DFT results

| crystal | space group | case | expt. | functional | calculated bandgap energy [eV] |
|---|---|---|---|---|---|
| chalcopyrite MgSnAs2 | I-42d | on the lattice of CdSnAs2 | - | DFT-HSE06 | 1.15 |
| CdPb4Se2Te3 | C2/m | at 1.5 GPa | - | HSEsol | 0.67 |
| Sc3Mg2Ni2 | Cmmm | - | - | DFT-r2SCAN | 0.00 |
| Cu3CS4 | I-42m | -1% uniaxial strain along [001] | - | DFT-r2SCAN | 0.00 |
| Ca6HfSe8 | Fm-3m | - | - | DFT-HSE06 | 2.77 |
| Li2LaO6I | R-3 | at 8 GPa | - | vdW-DF-C09 | 2.22 |
| MnAt2 | P-3m1 | - | - | DFT-HSE06 | 2.94 |
| CdHgSb2As2 | Pm | - | - | WC | 0.00 |
| Ag6BiSbS8 | P-42m | - | - | DFT-HSE06 | 0.26 |
| C6H6N2O4S | P2_1 | - | - | DFT-HSE06 | 4.17 |
| Ta4NbSe10 | Cm | - | - | DFT-r2SCAN | 0.00 |
| C7H7Cl2NO2S | P-1 | - | - | DFT-HSE06 | 4.59 |
| YFAt2 | Cm | - | - | HISS | 3.28 |
| Mo16AgAu | C2/m | - | - | HSE12 | 0.00 |
| Ba2AgBi | Fm-3m | - | - | DFT-HSE06 | 0.29 |
| CdZn3SSe3 | Cm | - | - | r²SCAN50+SOC | 4.65 |
| RuCu5 | Cmmm | - | - | DFT-r2SCAN | 0.00 |
| SrCaGe2Se4 | P2/m | +2.4% biaxial strain in the (001) plane | - | DFT-r2SCAN | 1.51 |
| La6Al7 | R-3m | - | - | DFT-HSE06 | 0.00 |
| Pb6S2SeTe3 | C2/m | (010) surface plane, 6.6 Å film | - | DFT (LDA) | 0.00 |
| MgGa2SnN4 | Pmm2 | - | - | WC | 0.42 |
| B2 VRu | Pm-3m | +4.5% uniaxial strain along [111], other dimensions held | unstrained VRu (CsCl type, Pm-3m): band gap 0 eV (a metal, no gap) | GW (G₀W₀@PBEsol) | 0.00 |
| MoCu2Ni | P4/mmm | on the lattice of MoRu2Ni | - | HSE12s | 0.00 |
| inverse perovskite Ba3GeO | Pnma | - | band gap 0.58 eV (orthorhombic inverse perovskite, ceramic, 300 K, diffuse reflectance) | DFT-HSE06 | 0.60 |
| CaNiF4 | C2/c | - | - | DFT-HSE06 | 5.79 |
| Sc2AlBN4 | P-6m2 | - | - | DFT-PBEsol | 0.76 |
| baghdadite (Ca3ZrSi2O9) | - | - | - | DFT-HSE06 | 6.37 |
| Y2Hf2O5Se2 | I4/mmm | - | - | DFT-HSE06 | 3.08 |
| Ti6Mn3Al2Tl | Cmmm | on the lattice of Ti6Mn3TlIn2 | - | DFT-PBEsol | 0.00 |
| FrLa2CuS4 | Cmcm | - | - | r²SCAN+rVV10 | 1.18 |
| HfFeIrZn | F-43m | - | - | DFT-PBEsol | 0.00 |
| MgO (magnesium oxide) | R3m | - | MgO (phase not stated): band gap 7.8 eV (bulk value, approximate) | HISS | 6.25 |